r2SCAN meta-GGA run on La₂Al₃Ge (R3̄m) finished: interband ε2 (0.5 eV) = 75, interband ε2 (0.75 eV) = 58, interband ε2 (1 eV) = 39, interband ε2 (1.25 eV) = 36, interband ε2 (1.5 eV) = 37, interband ε2 (2 eV) = 25
r2SCAN meta-GGA run on Mg₆RhPd₅ (Cmmm) finished: states at the Fermi level = 0.31 per eV per atom
r2SCAN+rVV10 with HSE06 band edges run on HgBeTe₂ (I4̄2d), Te vacancy, in the growth regime where the defect forms most readily finished: formation energy with Fermi level in mid gap = 1.58 eV
r2SCAN meta-GGA run on BaLu₂O₄ (Fd3̄m) finished: elastic constant (C11) = 146 GPa, elastic constant (C12) = 107 GPa, elastic constant (C44) = 50.8 GPa
r2SCAN+rVV10 with HSE06 band edges run on Ag(111) coating on B-type pentoxide-type Ta₂O₅(100) finished: electron barrier = 0.467 eV
rSCAN run on Al3P2As (Imm2), at 2 GPa finished: calculated smallest direct gap = 1.879 eV
GGA-PBEsol run on SrMg₂H₆ (P3̄1m) (remark: doubtful) finished: hole mass (harmonic mean over directions) = 0.854 m_e
GGA-PBEsol run on B19 VPt (Pmma) finished: lowest optical phonon at the zone centre (negative if imaginary) = 95.11 cm⁻¹
r2SCAN+rVV10 shifted to the HSE06 gap run on C₁₅H₁₀ClFO₂S (P1̄) finished: onset of direct absorption at 1 per μm = 3.55 eV, calculated onset above band gap = 0.19 eV, onset of direct absorption at 10 per μm = 3.61 eV, direct absorption at 589 nm = 0.00 per μm, efficiency of an ideal solar cell 0.5 μm thick by direct absorption = 1.3 %
r2SCAN meta-GGA run on Pd₂Se (Pnma), (111) face finished: work function = 5.13 eV
r2SCAN meta-GGA run on Sm(OH)2Cl (Pnma) finished: static permittivity = 10.1
LAK run on cubanite (CuFe₂S₃) finished: elastic constant C33 = 103 GPa, elastic constant C44 = 27.2 GPa, elastic constant C66 = 18.7 GPa
r2SCAN+rVV10 run on Ti₃Sn (Pm3̄m) finished: ratio of the second-greatest to the greatest of the three principal plasma energies = 1, share of sunlight that a flat surface absorbs = 44 %, transmittance of daylight through a film 10 nm thick = 24 %, plasmonic quality −ε1/ε2 at 633 nm = 0.06, reflectance at 633 nm = 56 %, contrast of the reflectance between polarisations at 633 nm = 0 points
r2SCAN+rVV10 run on Au3Sn2Bi2 (C2/m) finished: elastic constant (C46) = -8.2 GPa
AM05+SOC run on PtAgCuAl (P4₂/mmc) finished: density of states within about 0.2 eV of the Fermi level = 0.392 states/eV per atom
r2SCAN meta-GGA run on YScMg₂Pd₄ (R3̄m) finished: field gradient Vzz (Mg) = 0.33 ×10²¹ V/m², field gradient's asymmetry (Mg) = 0.00, quadrupole coupling size (Mg) = 1.59 MHz, highest NQR line (Mg) = 0.478 MHz
HSE06+D3 run on Mo₂S₃ (P2₁/m) (remark: in its own antiferromagnetic order) finished: net moment = 0.00 μB per atom
Boltzmann equation in r2SCAN run on SrGeTeO₆ (P312), temperature: 300 finished: mean lattice thermal conductivity in r2SCAN at 300 K = 10.3 W/(m K), lattice thermal conductivity in its worst direction at 300 K by the Boltzmann equation in r2SCAN = 5.82 W/(m K), ratio of the best direction's lattice thermal conductivity to the worst's at 300 K by the Boltzmann equation in r2SCAN = 2.15, mean width of the phonons, as a share of their frequency, at 300 K by the Boltzmann equation in r2SCAN = 1.10 %, share of the lattice thermal conductivity that is tunnelling between modes at 300 K by the Boltzmann equation in r2SCAN = 2.00 %
HSE06 hybrid DFT run on Ga₂Se₅ (Pnn2) finished: volume = 26.8 Å³ per atom
r2SCAN meta-GGA run on La₂CoNi₃Sb₄ (P4̄m2) finished: volume = 20.4 Å³ per atom
r2SCAN meta-GGA run on LiLaOS (P4/nmm) finished: calculated least direct gap = 3.67 eV
r2SCAN meta-GGA run on Ca₂Ag₂In (P4/mbm) finished: field gradient Vzz (Ca) = 1.03 ×10²¹ V/m², field gradient's asymmetry (Ca) = 0.23, quadrupole coupling size (Ca) = 1.02 MHz, highest NQR line (Ca) = 0.217 MHz, field gradient Vzz (Ag) = 8.91 ×10²¹ V/m², field gradient's asymmetry (Ag) = 0.45
HSE06+SOC run on CaZr(BO₃)₂ (R3̄), hole transport finished: Seebeck coefficient at 300 K (doping 1e+18 per cm³) = 708 μV/K, Seebeck coefficient at 300 K (doping 1e+19 per cm³) = 510 μV/K, Seebeck coefficient at 300 K (doping 1e+20 per cm³) = 315 μV/K, Seebeck coefficient at 300 K (doping 1e+21 per cm³) = 145 μV/K
r2SCAN with HSE06 band edges run on tetragonal LaVO4 (I41/amd), interstitial La, in the growth that favours it most (remark: further charges may be stable) finished: formation energy with Fermi level at valence band top (charge +3) = -6.57 eV, formation energy with Fermi level at valence band top (charge +2) = -3.55 eV, formation energy with Fermi level at valence band top (charge +1) = 0.52 eV
Boltzmann equation in PET-MAD, on a structure that the potential relaxed and DFT didn't run on PbPtO₄ (Pnma), temperature: 300 finished: mean lattice thermal conductivity at 300 K by the Boltzmann equation in a learned potential = 16.24 W/(m K), lattice thermal conductivity in its best direction at 300 K by the Boltzmann equation in a learned potential = 34.98 W/(m K), lattice thermal conductivity in its worst direction at 300 K by the Boltzmann equation in a learned potential = 4.37 W/(m K), ratio of the best direction's lattice thermal conductivity to the worst's at 300 K by the Boltzmann equation in a learned potential = 8.01, mean lattice thermal conductivity with one isotope of each element at 300 K by the Boltzmann equation in a learned potential = 16.36 W/(m K), mean width of the phonons, as a share of their frequency, at 300 K by the Boltzmann equation in a learned potential = 0.80 %
GGA-PBEsol run on Li₂MgHfSe₄ (P2/m) finished: transverse speed of sound in a polycrystal = 2.365 km/s, elastic Debye temperature = 288.2 K
r2SCAN+rVV10 run on ordered Cs₀.₅Rb₀.₅SnSb (P3m1) finished: electron mass (in the ab plane) = 0.11 m_e, electron mass (along c) = 0.16 m_e
PBE0 run on alpha-Al2O3 (R-3c), Ga on Al's site next to interstitial H finished: transition level above valence band (+1/-1) = 5.72 eV
r2SCAN+rVV10 shifted to the HSE06 gap run on ZnIn₂Se₄ (P4̄2m) finished: refractive index at long wavelengths = 2.60, electronic permittivity = 6.78, refractive index at 589 nm = 2.93, birefringence at long wavelengths = 0.045, birefringence at 589 nm = 0.134, onset of direct absorption at 1 per μm = 1.90 eV [experiment: ZnIn2Se4 (I-4): electronic permittivity = 6.84 (film, nanostructure, transmittance and reflectance)]
r2SCAN meta-GGA run on Ca₂LaAu₂ (P4/mbm) (remark: metallic, and in good metals electrons carry most of the heat) finished: bulk over shear modulus = 2.67, longitudinal sound speed = 3.18 km/s, transverse sound speed = 1.59 km/s, mean sound speed = 1.78 km/s, Debye temperature = 175 K, minimum lattice thermal conductivity = 0.38 W/(m K)
r2SCAN meta-GGA run on BaAgNiMn₃F₁₁ (R3c) finished: shear modulus = 26 GPa, Young's modulus = 71 GPa
r2SCAN+rVV10 run on RbSb₂ (C2/m), (001) face, outermost layer Sb, subsurface Rb finished: surface energy = 0.22 J/m²